Simulation summary

Compound & Space group & Case & expt. & Functional & Result \\
\hline
NaMnGe2O6 & C2/c & - & ordered moment 1.92 μB (for Mn, 3 K, neutron powder diffraction) & r²SCAN+U & largest atomic magnetic moment 3.36 μB; saturation magnetization 0.40 T; energetic preference for ferromagnetism over the lowest-lying alternative ordering 2 meV per magnetic atom \\
MoS2 (dopant: Nb, doping density: 10^20.6/cm³, growth: 900 °C at anion share 0.8) & - & - & - & r²SCAN & log10 of the hole concentration in cm⁻³ 20.60; acceptor transition level relative to the VBM 0.0980 eV; chemical potential excess over saturation -0.105 eV \\
K2PdBr3Cl & Amm2 & - & - & HSE06 hybrid DFT & calculated band gap Eg 2.5 eV \\
cubic perovskite thallium manganese chloride & - & - & - & PBE+U & E_f -1.5 eV/atom \\
triclinic Fe3O6Ti & P1 & - & - & r²SCAN+U & E_f -2.1 eV/atom \\
tetragonal molybdenum phosphide (MoP) & I41md & - & MoP (WC-type hexagonal, P-6m2): bulk modulus 213 GPa (powder, 300 K, high-pressure synchrotron XRD) & PET-OMAD-S (machine-learned potential) & bulk elastic modulus 220 GPa \\
tetragonal CN2Nb2Ta & I4mm & (110) slab, 8.8 Å film & - & DFT (PBEsol) & calculated band gap Eg 0.0 eV \\
tetragonal HfN3NbTa & I4mm & - & - & DFT (PBEsol) & elastic tensor component C33 622.7 GPa; elastic tensor component C44 66.31 GPa; intraband plasma frequency ωp (isotropic average) 8.750 eV; Drude plasma frequency for light polarized in the basal plane 9.930 eV; c-axis unscreened plasma energy 5.697 eV; direction-averaged resistivity scaling figure of merit (ρ0λ) 6.111 10⁻¹⁶ Ω m² \\
hexagonal aluminum iodate (Al(IO3)3) & P63 & - & - & r²SCAN+rVV10 & magnetic moment per atom 0.0 Bohr magnetons per atom \\
In2(CN2)3 & R-3c & - & - & r2SCAN meta-GGA & magnetic moment per atom 0.0 Bohr magnetons per atom \\
cubic F6FeMnRb & F-43m & - & - & r²SCAN+U & mean atomic volume 15 A^3/atom \\
hexagonal Ga4LiMg & P-6m2 & - & - & PBEsol, Reuss's bound at 300 K & bulk modulus in the Reuss approximation at 300 K calculated with the PBEsol functional 51 GPa \\
trigonal CHf2N & P-3m1 & - & - & DFT (PBEsol) & calculated band gap Eg 0.0 eV \\
CdZnSSe & P3m1 & - & - & PET-OMAD-S (machine-learned potential) & bulk elastic modulus 61 GPa \\
hexagonal titanium diboride & - & -1.5% biaxial strain in the (0001) plane & - & DFT (PBEsol) & electronic density of states near the Fermi level (within about 0.2 eV) 0.124 states/eV per atom; intraband plasma frequency ωp (isotropic average) 3.856 eV; Drude plasma frequency for light polarized in the basal plane 3.965 eV; c-axis unscreened plasma energy 3.630 eV; direction-averaged resistivity scaling figure of merit (ρ0λ) 21.87 10⁻¹⁶ Ω m²; basal-plane ρλ 20.03 10⁻¹⁶ Ω m² \\
rhombohedral AlGaSe2 & R3m & - & - & r²SCAN+rVV10 with independent particles and HSE06's gap & independent-particle electronic dielectric constant 6.58; polarization-dependent absorption edge shift 0.91 eV; theoretical maximum solar cell efficiency for a film 500 nm thick 9.2 %; abs. coeff. (589 nm) 0.00 per μm \\
tetragonal EuLi5Pb2 & P4/mmm & - & - & r2SCAN meta-GGA & magnetic moment per atom 0.0 Bohr magnetons per atom \\
tetragonal MoNTi & I-4m2 & - & - & DFT (PBEsol) & softest optical mode frequency at q = 0 (negative if unstable) 178.0 cm-1; phonon resistivity ρph perpendicular to c at T = 300 K 48.64 μΩ-cm; ρph(300 K) along c 57.03 μΩ-cm; electron-phonon coupling constant λ 0.474; electron mean free path at 300 K 3.648 nm \\
monoclinic Al3As2Ga3P2Sb2 & Pm & 1 + 1 superlattice & - & DFT (PBEsol) & D_calc 4.319 g/cc; mean NN distance 2.441 Å; lattice constant a 7.037 Å; cell parameter along the b axis 4.073 Å; unit-cell parameter c 10.00 Å; cell angle beta (conventional cell) 90.10 degrees \\
ScRe & P4/nmm & - & - & DFT (PBE) & magnetic moment per atom 0.0 Bohr magnetons per atom \\
ThCr2Si2-type As2BaPd2 & - & - & a = 4.486, c = 10.315 Å (high-temperature form, ThCr2Si2 type) & DFT (PBEsol) & lattice constant a 4.459 Å; unit-cell parameter c 10.41 Å \\
tetragonal CuRhRuZr6 & I4cm & - & - & DFT (PBE) & calculated band gap Eg 0.0 eV \\
AgAlO2 & P63/mmc & - & - & DFT (PBEsol) & softest optical mode frequency at q = 0 (negative if unstable) 48.60 cm-1; Tr(κL)/3 at 300 K 41.92 W m-1 K-1; basal-plane (⊥ c) lattice thermal conductivity at T = 300 K 44.98 W m-1 K-1; c-axis κ_lat at 300 K 35.78 W m-1 K-1; average κL at 300 K (isotopically pure) 42.44 W m-1 K-1 \\
tetragonal AgFe2GaTe4 & I-42m & - & - & r²SCAN+rVV10 & mean atomic volume 29 A^3/atom \\